Simulation summary

Task: estimate the MS-PBEl result for a neutral In vacancy (site 1 of 2) in Cu2In2SiS6 in Cc (44-atom cell, from the pure elements) (remark: doubtful: it includes the strain energy of another functional's geometry).
Answer: ΔE$_f$ 2.42 eV

Task: estimate the r2SCAN result for LaRu$_2$SiC in #63.
Answer: electronic density of states at the Fermi level N(E$_F$) 0.52 per eV per atom

Q: What does HSE06 give for Si in Pm-3n (remark: doubtful: the k-mesh, or the interpolation on it, may be too coarse)?
A: The density of states within about 0.2 eV of the Fermi energy is 0.328 states/eV per atom.

Q: What does WC give for Mg3Au2Zn in Cmmm (remark: doubtful: it includes the strain energy of another functional's geometry)?
A: The formation energy from the elements is -0.45 eV per atom.

Q: What does r2SCAN give for MoRuP$_2$ in #194?
A: The real part of the dielectric function at 633 nm is 6.2 and the ε″(633 nm) is 19.

Q: What does DD-RSH-CAM give for a Sb$_{\mathrm{Ge}}$ center in ordered Sn$_{0.5}$Ge$_{0.5}$O$_2$ in #65?
A: The (+/0) defect level above the top of the valence band is 4.25 eV and the (+/0) defect level below the bottom of the conduction band is 0.02 eV.

Q: What does r2SCAN give for Ba$_2$Ga$_4$AlGe$_3$ in #115?
A: The distance between the nearest gallium and germanium atoms is 2.61 Å, the distance between the nearest gallium and aluminum atoms is 2.68 Å and the distance between the nearest barium and gallium atoms is 3.47 Å.

Task: estimate the r2SCAN + spin-orbit coupling result for holes in Sr2LaSbO6 in P21/c.
Answer: maximum PF/τ at room temperature 11 ×10¹⁰ W/(m K² s), maximum PF/τ at 600 K 16 ×10¹⁰ W/(m K² s) and maximum PF/τ at 900 K 18 ×10¹⁰ W/(m K² s)

Q: What does r2SCAN give for Na2YPuO4 in P2/m?
A: The distance between the nearest yttrium and oxygen atoms is 2.30 Å, the distance between the nearest plutonium and oxygen atoms is 2.36 Å and the distance between the nearest sodium and oxygen atoms is 2.51 Å.

Q: What does r2SCAN give for SrLa8Ir4 in C2/m?
A: The second-order elastic constant C$_{11}$ is 51.4 GPa, the second-order elastic constant C$_{12}$ is 27.4 GPa, the second-order elastic constant C$_{13}$ is 19.5 GPa, the second-order elastic constant C$_{22}$ is 72.3 GPa, the second-order elastic constant C$_{23}$ is 29.8 GPa and the second-order elastic constant C$_{33}$ is 46.3 GPa.

Q: What does r2SCAN+rVV10 give for BaScBi in #139?
A: The Fermi-level density of states g(E$_F$) in the presence of SOC is 0.62 per eV per atom.

Task: estimate the r2SCAN result for BaC$_2$O$_4$·H$_2$O in #12.
Answer: volume per atom 11.7 Å3/atom
As measured, it has a volume of 11.55 Å³/atom (293 K, diffraction).

Task: estimate the PET-OMat-S (machine-learned potential) result for Ti$_2$MnRh$_2$CuGa$_2$ in #115.
Answer: lowest q = 0 optical phonon frequency ν$_{opt}$ (minus sign if imaginary) 104.7 cm⁻¹

Task: estimate the r2SCAN with the RPA's correction result for a neutral O vacancy in YO in R-3m.
Answer: O vacancy formation energy with RPA correction 6.76 eV

Q: What does r2SCAN+rVV10 give for Na$_2$InCl$_5$ in #63?
A: The average net Bader charge per Na atom is 0.89 e, the average net Bader charge per In atom is 1.75 e and the average net Bader charge per Cl atom is -0.70 e.

Q: What does r2SCAN+rVV10 give for AgCu$_2$NbSe$_4$ in #111 (at a temperature of 600 K)?
A: The phonon frequency below which 50% of the heat is carried for a grain size of 100 nm is 32 cm⁻¹ and the phonon frequency below which 90% of the heat is carried for a grain size of 100 nm is 68 cm⁻¹.

Q: What does r2SCAN+rVV10 give for a monoclinic Cu2MgSiTe3S(001) slab in Cm?
A: The surface energy per unit area is 0.46 J/m2.

Task: estimate the r2SCAN result for Mg$_2$Ag$_2$Sn in #127.
Answer: unscreened intraband plasma energy 6.56 eV, smallest eigenvalue of the unscreened plasma frequency tensor 6.16 eV, first (lowest) plasmon energy 9.45 eV, −ε′/ε″ (633 nm) 1.7, solar absorptivity of the opaque material 18 % and VLT (10 nm film) 21 %

Q: What does r2SCAN give for AgCuZr2N2S2 in Pm?
A: The shear elastic modulus is 31 GPa and the E-modulus is 85 GPa.

Q: What does r2SCAN give for Ta$_8$Zn in #139 (remark: metallic, and in good metals electrons carry most of the heat)?
A: The Pugh's ratio B/G is 3.52, the longitudinal sound velocity v$_L$ is 4.09 km/s, the shear-wave speed c$_s$ is 1.86 km/s, the average acoustic velocity is 2.09 km/s, the Debye temperature T$_D$ is 239 K and the κ$_{min}$ is 0.64 W/(m·K).

Task: estimate the HSE06 result for In$_4$S$_3$ in #58.
Answer: calculated minimum direct band gap 1.13 eV and calculated band gap including spin-orbit coupling 1.13 eV

Task: estimate the r2SCAN result for PbOsF$_6$ in #2.
Answer: energy above the ground-state hull 76 meV per atom, cohesive energy E$_c$ 4.16 eV per atom, mass density 6.73 g/cm^3 and formation energy E$_f$ calculated with spin–orbit coupling (SOC) -2.099 eV per atom

Task: estimate the r2SCAN result for CuMgScSe$_3$ in #11.
Answer: absolute value of the nuclear quadrupole coupling constant of magnesium 3.04 MHz, highest NQR transition frequency for Mg 0.832 MHz, electric field gradient V$_{zz}$ at Sc 0.67 ×10²¹ V/m², EFG asymmetry parameter η at the Sc site 0.10, absolute value of the nuclear quadrupole coupling constant of scandium 3.59 MHz and highest NQR transition frequency for Sc 0.768 MHz

Q: What does PBEsol give for the (101) surface of Ni2B in I4/mcm (no spin)?
A: The surface energy per unit area is 2.67 J/m2.

Task: estimate the r2SCAN+U result for marsturite (NaCaMn$_3$Si$_5$O$_{14}$(OH)).
Answer: second-order elastic constant C$_{24}$ 1.3 GPa, second-order elastic constant C$_{25}$ -1.7 GPa, second-order elastic constant C$_{26}$ -1.8 GPa, second-order elastic constant C$_{34}$ 16.5 GPa, second-order elastic constant C$_{35}$ 6.0 GPa and second-order elastic constant C$_{36}$ 0.0 GPa

Q: What does r2SCAN give for Ti6Pd5Ge in Cmmm?
A: The electronic density of states at the Fermi level N(E$_F$) is 0.74 per eV per atom.

Q: What does HSE06 with spin-orbit coupling where it matters, over all directions give for cubic ZnO$_2$?
A: The average electron effective mass is 1.86 m0.

Q: What does HSE06 + spin-orbit coupling give for Cu$_2$SnS$_3$ in #36?
A: The carrier concentration n = p in the undoped material at 600 K is 2.3e+16 cm^-3 and the carrier concentration n = p in the undoped material at 900 K is 5.2e+17 cm^-3.

Q: What does r2SCAN+rVV10 give for the PdBi$_2$–single-layer hafnium diselenide interface?
A: The unrelaxed interfacial cleavage energy is 0.395 J/m2, the sheet-to-surface distance is 3.32 Å, the work function Φ of the contact is 3.77 eV and the vacuum-level shift ΔE$_{vac}$ upon sheet adsorption is 1.14 eV.

Q: What does r2SCAN+rVV10 give for Rb$_2$TlGaBr$_4$ in #10?
A: The energy above the ground-state hull is 96 meV per atom, the cohesive energy E$_c$ is 2.94 eV per atom, the mass density is 4.34 g/cm^3 and the formation energy E$_f$ calculated with spin–orbit coupling (SOC) is -1.296 eV per atom.

Q: What does r2SCAN+rVV10 give for I-42d silver indium telluride (110) deposited on I-42d zinc tin antimonide (110)?
A: The work of separation is 1.01 J/m2, the smallest atom-to-atom distance between the two slabs is 2.68 Å and the interface dipole is 0.08 eV.

Q: What does r2SCAN give for Mn$_{21}$Si$_2$C$_6$ in #146?
A: The ⟨V$_{Bader}$⟩(Mn) is 10.2 Å3, the ⟨V$_{Bader}$⟩(Si) is 15.1 Å3 and the ⟨V$_{Bader}$⟩(C) is 9.5 Å3.